DFT results

- Ni₃Cs₂S₄ (space group Fmmm), temperature: 600, bands: hse06, carriers: electrons, doping: 21: strained cells' stresses (r2SCAN) AMSET input longitudinal modulus 37 GPa
- CaGe (space group Cmcm): DFT-PBEsol resistivity ρ at 300 K 34.0 μΩ cm
- SnSSe (space group C2/m): PBE+D3(BJ) average distance between S and its 3 nearest neighbours 2.597 angstrom
- A7 elemental phosphorus: optB86b-vdW density ρ 3.20 g/cm3, energy relative to competing phases 15 meV per atom, density of states at the Fermi level 0.13 per eV per atom [measured: P (cubic): density 1.83 g/cm³]
- W (space group Pm-3n), no spin: DFT-PBE mean atomic volume 16.4 Å³ per atom [measured: W (Pm-3n): volume 16.42 Å³/atom (diffraction)]
- K4ZnP2 (space group R-3m): DFT-r2SCAN density ρ 1.97 g/cm3, energy relative to competing phases -75 meV per atom, E_coh 2.19 eV atom⁻¹
- Al₃Zr₂C₄ (space group P6₃/mmc), +1% uniaxial strain along [11-20]: MACE-MPA-0 (machine-learned potential) E(ε) − E(0) 1.255 meV per atom, uniaxial stress (+ tensile, − compressive) 3.287 GPa
- alpha-PdCl2 (space group Pnnm): r2SCAN+rVV10 density ρ 4.38 g/cm3, E_coh 3.03 eV atom⁻¹ [measured: density 4 g/cm³ (orthorhombic, 291 K); PdCl2 (phase not stated): cohesive energy 2.83 eV per atom (heats of formation)]